According to r2SCAN, CuP3Se2S6 (P2_12_12, no. 18) has a net moment of 0.0 μB/atom.
At the PBEsol+SOC level, TiCoGe (P-62m, no. 189) (biaxial ε∥ = +3.6%, (0001) plane) shows a net moment of 0.2 μB/atom.
At the LDA+U level, Na2UI6 (R-3, no. 148) shows a net moment of 0.2 μB/atom.
At the r2SCAN level, CrNi6Rh2 (C2/m, no. 12) shows a net moment of 0.3 μB/atom.
According to r2SCAN, ScOsB2 (Pnma, no. 62) has a net moment of 0.0 μB/atom.
At the r2SCAN level, LaMn2Si2 (I4/mmm) shows a net moment of 0.0 μB/atom. As measured, LaMn2Si2 (I4/mmm) has a net moment of 0.688 μB/atom (give or take 0.08, the ferromagnetic component of a canted order, at 3 K, by neutron diffraction, on a powder).
At the PBEsol level, PrNiC2 (Amm2, no. 38) shows a net moment of 0.6 μB/atom.
At the r2SCAN+U+rVV10 level, KMo2O2Cl7 (C2/c, no. 15) shows a net moment of 0.2 μB/atom.